Simulation summary

Within r2SCAN, TaW4Mo (P21/m) is found to have a stiffness coefficient c46 of 18.8 GPa.
orthorhombic BLaO3 (Cmcm) was studied in r2SCAN, where its stiffness coefficient c44 equals 85.3 GPa, its stiffness coefficient c55 equals 75.1 GPa and its stiffness coefficient c66 equals 61.9 GPa.
Experiment gives Ga2GeN4Zn (alloy, P63mc) a band gap of 3.02 eV. tetragonal Ga2GeN4Zn (P-42m) was studied in r2SCAN, where its computed min. direct gap equals 1.75 eV.
Within PBEsol, ZrO (C2/m) is found to have a formation enthalpy of -2.64 eV per atom.
Within r²SCAN with HSE06 band edges, the Pm_In defect in cubic ordered In0.25Al0.75As (P-43m) (Δμ at the growth limit of lowest defect ΔH_f) is found to have an energy of formation for net charge +2 with the electron chemical potential at the VBM of 3.09 eV, an energy of formation for net charge +1 with the electron chemical potential at the VBM of 2.61 eV, an energy of formation for net charge 0 with the electron chemical potential at the VBM of 2.31 eV and an energy of formation for net charge -1 with the electron chemical potential at the VBM of 4.87 eV.
Li3La2V4O12 (P42/mmc) was studied in r2SCAN, where its mass density equals 5.05 g/cm3, its energy relative to competing phases equals 76 meV/atom, its cohesive energy of the solid equals 5.98 eV per atom and its DOS at the Fermi level equals 0.06 per eV per atom.
Within r2SCAN, La10Si3Sb3 (P-62m) is found to have a ρλ along the worst axis of 40.1 ×10⁻¹⁶ Ω m² and a transport spin polarization of 43 %.
Within r2SCAN, Cu4Zr2Se3S3 (Cm) (remark: without LO-TO splitting) is found to have an ω_max(Γ) of 364 cm-1.
Within HSE06, Mn_Ga–Cd_Ga in wurtzite GaN (P63mc) is found to have a pairing energy for Cd_Ga^0 + Mn_Ga^+ ⇌ (Cd_Ga–Mn_Ga)^+ (energy cost of separating the pair) of 1.14 eV, a pairing energy for Cd_Ga^- + Mn_Ga^+ ⇌ (Cd_Ga–Mn_Ga)^0 (energy cost of separating the pair) of 0.76 eV, a pairing energy for Cd_Ga^- + Mn_Ga^0 ⇌ (Cd_Ga–Mn_Ga)^- (energy cost of separating the pair) of 0.33 eV and a pairing energy for Cd_Ga^- + Mn_Ga^- ⇌ (Cd_Ga–Mn_Ga)^2- (energy cost of separating the pair) of -0.48 eV.
Within r²SCAN+U, rhombohedral CoGa2O6Ti (R3) is found to have a NN Ga–O separation of 1.90 Å, a NN Ti–O separation of 1.91 Å and a NN Co–O separation of 2.02 Å.
rhombohedral Ga3Pd4Sc (R-3m) was studied in r2SCAN, where its reflectance (λ = 450 nm) equals 44 %, its reflectance (λ = 550 nm) equals 49 %, its reflectance (λ = 633 nm) equals 49 % and its reflectance (λ = 650 nm) equals 49 %.
orthorhombic ordered Sr0.5Ca0.5Zn2 (Imm2) was studied in r2SCAN, where its occupation n_3d per Zn atom equals 10 and its centroid of the occupied Zn 3d PDOS (E_F = 0) equals -7.29 eV.